DFT results

We ran HSE on RhAsSe in P213, cubic and found that its calculated band gap is 1.5 eV.
When Pb4SSe2Te in Pm, monoclinic is calculated with r2SCAN+rVV10, the mean electron mass is 0.34 electron masses.
When B1 BaTe (+1.5% uniaxial strain along [001]) is calculated with GGA-PBEsol, the energy relative to the unstrained cell is 2.026 meV/atom and the uniaxial stress, positive in tension is 1.038 GPa.
When BaPd5 in P6/mmm, hexagonal is calculated with GGA-PBE, the energy of formation is -0.3 eV per atom.
When KYSe2 in Fd-3m, cubic is calculated with r²SCAN, the net moment is 0.0 μB per atom.
We ran r2SCAN+rVV10 on KBrCl2 in Pbca, orthorhombic and found that its bulk modulus is 14 GPa.
When LaZn in Pm-3m, cubic (-1% biaxial strain in the (110) plane) is calculated with GGA-PBEsol, the density is 6.849 g/cm³, the mean distance to the nearest neighbour is 3.163 Å, the shortest distance from Zn to its first shell of neighbours is 3.163 Å, the longest distance from Zn to its first shell of neighbours is 3.198 Å and the strain normal to the (110) plane is 0.634 %.
When CrMoCl6 in P-31m, trigonal is calculated with r2SCAN+U, the density is 2.79 g/cm³ and the energy above competing phases is 43 meV/atom.
We ran r²SCAN on LiVCl3 in R3c, rhombohedral and found that its energy of formation is -1.8 eV per atom.
We ran r2SCAN+rVV10 on a sheet of BiSbSTe2 in R3m (2 layers) and found that its mean electron mass is 0.10 electron masses.
When Li2RhF7 in C2/c is calculated with HSE, the calculated band gap is 2.0 eV.
We ran GW (G0W0@r2SCAN) on Y3CHSe2 in P63/mmc, hexagonal (start: r²SCAN) and found that its calculated band gap is 1.3 eV.
When RaCaSn in Pnma, orthorhombic is calculated with r²SCAN, the density is 5.32 g/cm³, the energy above competing phases is -47 meV/atom and the cohesive energy is 3.01 eV/atom.
When a 2D slab of GeP in C2/m, monoclinic (1 layer) is calculated with PBE+D3(BJ), the cleavage energy is 0.5 J/m².
When CdHgSSe in P3m1, trigonal is calculated with MACE-MPA-0 (machine-learned potential), the lowest optical phonon at the zone centre (negative if imaginary) is 28.69 cm⁻¹.
We ran r2SCAN+rVV10 on Fr2CdSnPo4 in I-42m, tetragonal and found that its density is 7.37 g/cm³ and its energy above competing phases is 5 meV/atom.
We ran HSEsol on cotunnite-type ThS2 and found that its volume is 22 Å³ per atom. As measured, it has a volume of 22.29 Å³/atom (diffraction).
We ran r²SCAN on BaNiGe in Pnma, orthorhombic and found that its share of sunlight that a flat surface absorbs is 52 %, its plasmonic quality −ε1/ε2 at 633 nm is 0.00, its reflectance at 633 nm is 45 %, its transmittance of daylight through a film 10 nm thick is 44 %, its contrast of the reflectance between polarisations at 633 nm is 25 points and its mean ε2 of the transitions between bands from 800 to 2500 nm is 30.4.
We ran r²SCAN on NaAg3Se2 in P-3m1 and found that its density is 5.07 g/cm³ and its cohesive energy is 2.81 eV/atom.
We ran PBEsol+DMFT at 600 K, paramagnetic on MnFe2O4 in Imma, orthorhombic (double counting: following, kelvin: 600) and found that its paramagnet's gap by DMFT is 4.5 eV, its paramagnet's largest lasting local moment along one axis by DMFT is 4.8 μB and its largest instantaneous local moment along one axis by DMFT is 4.80 μB. In experiments on MnFe2O4 (Fd-3m), the optical gap is 1.5 eV (nanostructure, 6 nm, diffuse reflectance).
We ran GGA-PBEsol on pyrite-type OsSe2 and found that its longitudinal speed of sound in a polycrystal is 5.519 km/s, its transverse speed of sound in a polycrystal is 3.235 km/s and its elastic Debye temperature is 411.3 K.
We ran HSE on Ag2S3 in Cmcm, orthorhombic and found that its calculated least direct gap is 1.05 eV.
We ran GGA-PBEsol on NaIn2 in P6/mmm, hexagonal and found that its density of states within about 0.2 eV of the Fermi level is 0.472 states/eV per atom and its mean Fermi velocity is 8.679 10⁵ m/s.
We ran r²SCAN on SnBrF in P4/nmm, tetragonal and found that its net moment is 0.0 μB per atom.
When RbMoAsO6 in Ima2, orthorhombic is calculated with an independent-particle absorption spectrum (r2SCAN, shifted to HSE06's gap), the birefringence at 589 nm is 0.099, the refractive index at 589 nm is 2.23 and the calculated height of the onset of absorption above the band gap is 0.02 eV.
We ran GGA-PBEsol on AlBNP in P3m1 (at 8 GPa) and found that its lowest optical phonon at the zone centre (negative if imaginary) is 171.1 cm⁻¹, its mean lattice thermal conductivity at 300 K is 228.4 W/(m K), its lattice thermal conductivity across the c axis at 300 K is 273.7 W/(m K), its lattice thermal conductivity along the c axis at 300 K is 137.7 W/(m K) and its mean lattice thermal conductivity at 300 K with a single isotope of each element is 233.7 W/(m K).
We ran r²SCAN on W2MoMnB4 in Pmm2 and found that its volume is 10 Å³ per atom.
When a 2D slab of AgP2BiSe6 in R-3, rhombohedral (1 layer) is calculated with r2SCAN+D3(BJ), the cleavage energy is 0.3 J/m².
When Mg3Sb2 in P-3m1 (-1.5% uniaxial strain along [11-20], other dimensions held) is calculated with r²SCAN, the lowest optical phonon at the zone centre (negative if imaginary) is 78.94 cm⁻¹.
We ran r2SCAN+D4 on Zn2(SeO3)Cl2 in Pccn and found that its lowest optical vibration at Γ is 13 cm⁻¹ and its highest vibration at Γ, with the longitudinal shift is 837 cm⁻¹.
When K3Cu3P2 in R-3m is calculated with r²SCAN, the volume is 23 Å³ per atom. When K3Cu3P2 (R-3m) is measured, the volume is 23.53 Å³/atom (diffraction).
When Hf2InC MAX phase in P63/mmc is calculated with r2SCAN, from the Fermi surface, the mean plasma frequency is 4.21 eV.